[PET-OMat-S (machine-learned potential)] Fe2CoNi5 (Pmmm), +1.2% uniaxial strain along [001]: average volume per atom = 11.0 Å³/atom
[MACE-MPA-0 (machine-learned potential)] SrMg2CuIn (I4mm): average volume per atom = 25.6 Å³/atom
[SevenNet-l3i5 (machine-learned potential)] Lu2OSeF2 (R-3m): average volume per atom = 14.8 Å³/atom
[r2SCAN] O4Rb4Sn (P212121): average volume per atom = 22.9 Å³/atom [experiment: O4Rb4Sn (P-1): volume = 22.45 Å³/atom (293 K, diffraction)]
[PET-OMat-S (machine-learned potential)] Fe12Mn3Ni (Pm-3m): average volume per atom = 11.3 Å³/atom
[r2SCAN+rVV10] BaCaGeSe4 (P21/m): average volume per atom = 28.4 Å³/atom
[r2SCAN+rVV10] GaIn2Te4 (I-42m): average volume per atom = 34.6 Å³/atom
[r2SCAN] LaYIr2Ge4 (Immm): average volume per atom = 19.7 Å³/atom
[rVV10] HfTe8TiZr2 (P2/m): average volume per atom = 30.5 Å³/atom
[r2SCAN+rVV10] As2S1.875O1.125 (P21/c), random substitutional alloy (remark: The cell didn't keep the structure that is given, since its atoms moved up to 1.7 Å from their sites and it was strained by 7%, so its values are those of a distorted form): average volume per atom = 23.0 Å³/atom
[PBEsol] Mg7Se5Te2 (R3m), uniaxially strained by +1% along [11-20]: average volume per atom = 28.2 Å³/atom
[r2SCAN+rVV10] As6Ca9O26Zn (P1): average volume per atom = 13.1 Å³/atom
[r2SCAN] HfZrGe (I4/mmm): average volume per atom = 19.7 Å³/atom
[MACE-MPA-0 (machine-learned potential)] Ge4NiPd3 (Cc): average volume per atom = 15.8 Å³/atom
[HSE06] Cr3Ir (Pm-3n): average volume per atom = 14.4 Å³/atom [experiment: volume = 12.71 Å³/atom (diffraction)]
[PBE0] Rb2LaNb2O7Cl (P4/mmm): average volume per atom = 17.5 Å³/atom [experiment: volume = 17.33 Å³/atom (diffraction)]